Computed values

Y6CoIn2 (Fm-3m) by DFT-r2SCAN => energy above the convex hull 104 meV atom⁻¹, E_coh per atom 4.09 eV atom⁻¹, DOS(EF) 0.77 per eV per atom, bare electronic specific heat coefficient γ 16.29 mJ/(mol K²), density 5.38 g/cc
Hf3TiRu4 (Pmmm) by DFT-r2SCAN => energy above the convex hull 25 meV atom⁻¹, E_coh per atom 6.95 eV atom⁻¹, DOS(EF) 0.20 per eV per atom, bare electronic specific heat coefficient γ 3.76 mJ/(mol K²), density 12.6 g/cc, spin-orbit-corrected formation energy per atom -0.840 eV atom⁻¹
B2 erbium antimonide (ErSb) by r2SCAN+rVV10 (remark: 4f levels left out) => energy above the convex hull 439 meV atom⁻¹, DOS(EF) 0.46 per eV per atom, bare electronic specific heat coefficient γ 2.16 mJ/(mol K²), density 9.18 g/cc, spin-orbit-corrected formation energy per atom -0.912 eV atom⁻¹; vs experimental value: ErSb (Fm-3m): formation enthalpy -218 kJ/mol (direct-reaction calorimetry)
Ti3PdO (Cmcm) by DFT-r2SCAN => energy above the convex hull 27 meV atom⁻¹, E_coh per atom 5.60 eV atom⁻¹, DOS(EF) 0.69 per eV per atom, bare electronic specific heat coefficient γ 8.10 mJ/(mol K²), density 6.48 g/cc
Hg4Te2SeS (No. 121) by r2SCAN+rVV10 => energy above the convex hull 37 meV atom⁻¹, E_coh per atom 1.89 eV atom⁻¹, DOS(EF) 0.007 per eV per atom, bare electronic specific heat coefficient γ 0.136 mJ/(mol K²), density 7.85 g/cc, spin-orbit-corrected formation energy per atom -0.182 eV atom⁻¹
cobalt manganese telluride (CoMnTe6) (No. 148) by DFT-r2SCAN => energy above the convex hull 143 meV atom⁻¹, E_coh per atom 2.77 eV atom⁻¹, DOS(EF) 0.41 per eV per atom, bare electronic specific heat coefficient γ 7.68 mJ/(mol K²), density 6.93 g/cc, spin-orbit-corrected formation energy per atom -0.074 eV atom⁻¹
Sr2Pd3Ge (R-3m) by DFT-r2SCAN => energy above the convex hull 38 meV atom⁻¹, E_coh per atom 3.99 eV atom⁻¹, DOS(EF) 0.43 per eV per atom, bare electronic specific heat coefficient γ 6.00 mJ/(mol K²), density 7.71 g/cc
Ta2V3Cr (R-3m) by DFT-r2SCAN => energy above the convex hull 0.0 meV atom⁻¹, E_coh per atom 5.71 eV atom⁻¹, DOS(EF) 0.40 per eV per atom, bare electronic specific heat coefficient γ 5.70 mJ/(mol K²), density 10.74 g/cc, spin-orbit-corrected formation energy per atom -0.142 eV atom⁻¹
intermetallic LaTl2Sn (No. 123) by DFT-r2SCAN => energy above the convex hull 2 meV atom⁻¹, E_coh per atom 3.33 eV atom⁻¹, DOS(EF) 0.61 per eV per atom, bare electronic specific heat coefficient γ 5.72 mJ/(mol K²), density 9.70 g/cc, spin-orbit-corrected formation energy per atom -0.516 eV atom⁻¹
sodium lead oxide (Na5PbO5) (No. 12) by DFT-r2SCAN => energy above the convex hull 70 meV atom⁻¹, E_coh per atom 3.37 eV atom⁻¹, DOS(EF) 0.27 per eV per atom, bare electronic specific heat coefficient γ 6.9 mJ/(mol K²), density 4.37 g/cc, spin-orbit-corrected formation energy per atom -1.316 eV atom⁻¹
La6Ge2Bi3Te (No. 12) by r2SCAN+rVV10 => energy above the convex hull 58 meV atom⁻¹, E_coh per atom 4.89 eV atom⁻¹, DOS(EF) 0.49 per eV per atom, bare electronic specific heat coefficient γ 13.7 mJ/(mol K²), density 7.07 g/cc, spin-orbit-corrected formation energy per atom -1.259 eV atom⁻¹
strontium palladium germanide (Sr2PdGe2) (No. 12) by DFT-r2SCAN => energy above the convex hull 33 meV atom⁻¹, E_coh per atom 3.82 eV atom⁻¹, DOS(EF) 0.50 per eV per atom, bare electronic specific heat coefficient γ 5.90 mJ/(mol K²), density 5.47 g/cc
intermetallic La6IrAg2 (No. 14) by DFT-r2SCAN => energy above the convex hull 56 meV atom⁻¹, E_coh per atom 4.37 eV atom⁻¹, DOS(EF) 1.05 per eV per atom, bare electronic specific heat coefficient γ 22.32 mJ/(mol K²), density 6.92 g/cc, spin-orbit-corrected formation energy per atom -0.309 eV atom⁻¹
rubidium scandium uranium sulfide (Rb3ScU2S6) (No. 12) by r2SCAN+rVV10 => energy above the convex hull 10 meV atom⁻¹, E_coh per atom 4.93 eV atom⁻¹, DOS(EF) 0.10 per eV per atom, bare electronic specific heat coefficient γ 2.8 mJ/(mol K²), density 4.96 g/cc, spin-orbit-corrected formation energy per atom -1.822 eV atom⁻¹
rhodium selenide (Rh2Se3) (No. 163) by DFT-r2SCAN => energy above the convex hull 47 meV atom⁻¹, E_coh per atom 4.16 eV atom⁻¹, DOS(EF) 0.27 per eV per atom, bare electronic specific heat coefficient γ 3.20 mJ/(mol K²), density 7.44 g/cc
In2As (P-3m1) by r2SCAN+rVV10 => energy above the convex hull 68 meV atom⁻¹, E_coh per atom 2.96 eV atom⁻¹, DOS(EF) 0.30 per eV per atom, bare electronic specific heat coefficient γ 2.10 mJ/(mol K²), density 6.77 g/cc